Computed values

[r2SCAN meta-GGA] β-O2Pb, at T = 600 K: third-order force as a percentage of the second-order force for classical thermal displacements = 23, four-phonon percentage of the total scattering rate of heat-carrying phonons = 19, tunnelling contribution as a percentage of thermal conductivity = 6
[r2SCAN+rVV10] CoHPO3·H2O (space group Pca21): density = 2.98 g/cm3, E_hull (compound itself excluded from the hull) = 52 meV/atom, crystal binding energy relative to isolated atoms = 4.42 eV atom⁻¹
[DFT (PBEsol)] MgHgPbSiP4 (space group I-4): transverse elastic wave velocity in the polycrystal = 2.353 km s⁻¹, ΘD (elastic) = 273.9 K
[r2SCAN+rVV10] beta-In2Se3 (space group R-3m): bulk modulus = 37 GPa [experimental value: In2Se3 (beta' (monoclinic, layered), C2/m): bulk modulus 41.7 GPa (powder, synchrotron XRD in diamond anvil cell)]
[r2SCAN+rVV10] CuMnTe3Y (space group Cmcm), at T = 300 K: κL = 1.7 W/(m K), κL (isotopically pure) = 1.7 W/(m K), lattice thermal conductivity of a polycrystal with 100 nm grains = 1.2 W/(m K), lattice heat diffusivity = 1.2 mm²/s, isochoric heat capacity per unit volume = 1.43 MJ/(m³ K), heat-capacity-weighted relative anharmonic linewidth (% of phonon frequency) = 4.3
[r2SCAN meta-GGA] Al5P3Se3 (space group Pmm2): bulk modulus = 61 GPa
[SevenNet-0 (machine-learned potential)] AlMgNbO6Sr (space group F-43m): mean atomic volume = 11.7 Å^3/atom
[r2SCAN+rVV10] O2ScTl (space group R-3m): E_f = -2.61 eV atom⁻¹
[r2SCAN + SOC] AgAl3As2Se2 (space group P-4m2), electrons: maximum PF/τ at room temperature = 6.6 ×10¹⁰ W/(m K² s), maximum PF/τ at 600 K = 28 ×10¹⁰ W/(m K² s), maximum PF/τ at 900 K = 57 ×10¹⁰ W/(m K² s)
[r2SCAN meta-GGA] Zr2CoRu (space group Fm-3m): ε′(633 nm) = 9.3, ε2 at 633 nm = 18
[r2SCAN meta-GGA] Na3S6SmY2 (space group C2/m): me* = 0.57 m_e
[r2SCAN+rVV10 with HSE06 band edges] O3Sn2 (space group R-3), Sn vacancy, 6c site at fractional coordinates (0, 0, 0.11), growth optimized for forming this defect (remark: further charges may be stable): formation energy for EF in the middle of the band gap = 2.23 eV
[HSE06 + SOC] cubic pyrochlore Ge2O7Sc2, electrons: S at carrier concentration 1e+18 cm⁻³ and T = 900 K = -834 μV K⁻¹, S at carrier concentration 1e+19 cm⁻³ and T = 900 K = -635 μV K⁻¹, S at carrier concentration 1e+20 cm⁻³ and T = 900 K = -437 μV K⁻¹, S at carrier concentration 1e+21 cm⁻³ and T = 900 K = -241 μV K⁻¹
[r2SCAN with HSE06 band edges] moganite (O2Si) (space group C2/c), As-for-Si substitution, 8f site, fractional coordinates 0.17, 0.25, 0.15: no. of unpaired e⁻ (charge +1) = 0.00, no. of unpaired e⁻ (charge 0) = 1, no. of unpaired e⁻ (charge -1) = 0.00
[DFT (PBEsol)] CoPd3Ti8 (space group P4/mmm): mean density of states in a window of roughly ±0.4 eV centred on EF = 0.815 states/eV per atom, spin polarization near EF = -0.60 %, largest single-site spin moment (m_max) = 0.487 μ_B
[r2SCAN with HSE06 band edges] SrMgB2O5 (space group P21/c), Li on Sr's site (remark: further charges may be stable): acceptor level (0/−1) above Ev = 1.95 eV, acceptor level (0/−1) below Ec = 4.68 eV
[r2SCAN meta-GGA] Au8Ga2In (space group C2/m): Au 5d contribution to N(EF) in states per eV per Au atom = 0.072, In 5s contribution to N(EF) in states per eV per In atom = 0.10, In 5p contribution to N(EF) in states per eV per In atom = 0.34, Ga 4s contribution to N(EF) in states per eV per Ga atom = 0.094, Ga 4p contribution to N(EF) in states per eV per Ga atom = 0.28
[HSE06 hybrid DFT] GaAl3P2NAs (space group Pm): calculated bandgap energy = 0.32 eV
[r2SCAN + SOC] ordered BeTe0.6Se0.4 (space group I-4m2), holes: (S²σ/τ)_max at room temperature subject to abs(S) ≥ 100 μV/K = 3.0 ×10¹⁰ W/(m K² s), (S²σ/τ)_max at T = 600 K subject to abs(S) ≥ 100 μV/K = 15 ×10¹⁰ W/(m K² s)
[r2SCAN meta-GGA] PtY2Zn (space group P21/m): mean atomic volume = 22.6 Å^3/atom
[r2SCAN+rVV10 with HSE06 band edges] Hg2MgS3 (space group Cmc21), Li-for-Hg substitution, in the growth limit that most favours this defect (remark: further charges may be stable): defect formation energy ΔHD,q (q = +1, EF = EV) = 0.88 eV, defect formation energy ΔHD,q (q = -1, EF = EV) = 1.19 eV
[r2SCAN meta-GGA] CInNbV (space group P-3m1), (10-10) face: surface formation energy = 1.75 J m⁻²
[r2SCAN+rVV10 with HSE06 band edges] WSeTe on Mo0.5W0.5Te2: conduction band offset ΔEc (positive if lower in Mo0.5W0.5Te2) = 0.426 eV
[r2SCAN+rVV10] C10H11Cl2NO2 (space group Pc): elastic tensor component C44 = 4.0 GPa, elastic tensor component C55 = 4.1 GPa, elastic tensor component C66 = 6.4 GPa, elastic tensor component C15 = -0.4 GPa, elastic tensor component C25 = 1.0 GPa, elastic tensor component C35 = -1.5 GPa
[PET-OMAD-S+D3(BJ) (machine-learned potential)] CdH3I3S (space group P1) (remark: without LO-TO splitting): highest phonon wavenumber at q = 0 (without LO–TO splitting) = 2102 cm^-1
[r2SCAN+U shifted to the HSE06 gap] LaMnO6SbSr (space group Pc): energy at which direct absorption first reaches 1 per micrometre = 3.93 eV, calculated E_onset − Eg = 0.56 eV, energy at which direct absorption first reaches 10 per micrometre = 4.53 eV, direct absorption coefficient at 589 nm = 0.00 per μm, maximum theoretical PV efficiency for a 0.5-micrometer-thick absorber (direct absorption only) = 0.4 %
[optB88-vdW] Ni3Sr2, (110) film, ~9 Å thick: mean density of states in a window of roughly ±0.2 eV centred on EF = 1.014 states/eV per atom
[r2SCAN meta-GGA] NdNiSn (space group Pnma) (remark: 4f levels left out): calculated bandgap energy = 0.00 eV
[r2SCAN with the coupling to phonons] Rh2Zn3 (space group I4/mmm), spin-orbit: if heavy: γ (r2SCAN, with SOC correction if any) = 4.78 mJ/(mol K²)
[HSE06 hybrid DFT] LiNa3Pa2S6 (space group C2/m): calculated direct gap Eg^dir = 2.17 eV
[r2SCAN meta-GGA] Co4Ni2Y3 (space group P-6m2): average atomic basin volume of yttrium from Bader analysis = 15.3 Å³, average atomic basin volume of cobalt from Bader analysis = 18.7 Å³, average atomic basin volume of nickel from Bader analysis = 18.4 Å³
[HSE06 + SOC] RhSi (space group P21/c): σ/τ (undoped, best-conducting axis, 300 K) = 33 ×10¹⁸ per Ω m s, σ/τ (undoped, best-conducting axis, 600 K) = 36 ×10¹⁸ per Ω m s, σ/τ (undoped, best-conducting axis, 900 K) = 42 ×10¹⁸ per Ω m s, undoped electrical conductivity over relaxation time along the second principal axis at room temperature = 25 ×10¹⁸ per Ω m s, undoped electrical conductivity over relaxation time along the second principal axis at 600 K = 25 ×10¹⁸ per Ω m s, undoped electrical conductivity over relaxation time along the second principal axis at 900 K = 27 ×10¹⁸ per Ω m s